Computed values

When Li at the Ca position in Ca3AlP3 (Pnma) (site 4c at 0.27 0.25 0.29) is calculated with DD-RSH-CAM (remark: further charges may be stable), the transition level above valence band (+1/-1) is 0.39 eV and the transition level below conduction band (+1/-1) is 1.35 eV.
When Ti2Li (I4/mmm) is calculated with DFT (PBEsol), the density of states within about 0.2 eV of the Fermi level is 0.776 states/eV per atom and the mean Fermi velocity is 3.015 10⁵ m/s.
We ran DFT (PBEsol) on rosiaite-type lead metaantimonate (+1.5% uniaxial strain along [1-100]) and found that its lowest optical phonon at the zone centre (negative if imaginary) is 73.78 cm⁻¹, its mean electronic relative permittivity is 4.547 and its long-wavelength refractive index (mean over directions) is 2.132. When unstrained PbSb2O6 (P-31m) is measured, the refractive index is 2.092 (at 589 nm, in the basal plane, immersion in Cargille liquids).
When Sc5SeS5 (C2/m) is calculated with DFT (r2SCAN), the plasma frequency is 3.89 eV, the rms Fermi velocity is 5.52 ×10⁵ m/s, the resistivity times mean free path is 18.8 ×10⁻¹⁶ Ω m², the lowest plasma frequency is 3.07 eV, the highest plasma frequency is 4.48 eV and the resistivity times mean free path along best axis is 15.4 ×10⁻¹⁶ Ω m².
When NiCu3 (Cmmm) is calculated with DFT (r2SCAN), the nearest neighbours (Cu–Cu) is 2.50 Å and the nearest neighbours (Ni–Cu) is 2.50 Å.
We ran hybrid DFT (HSE06) on NaHoP2O7 (P2_1/c) (remark: 4f levels left out) and found that its calculated least direct gap is 7.33 eV.
We ran r2SCAN+rVV10 on SnGeS2 (Cmcm) and found that its density is 3.92 g/cm³, its energy above competing phases is 141 meV/atom and its cohesive energy is 3.69 eV/atom.
When Tl2NpGeS4 (P2/m) is calculated with r2SCAN+rVV10, the nearest neighbours (Np–S) is 2.65 Å, the nearest neighbours (Ge–S) is 2.70 Å and the nearest neighbours (Tl–S) is 3.17 Å.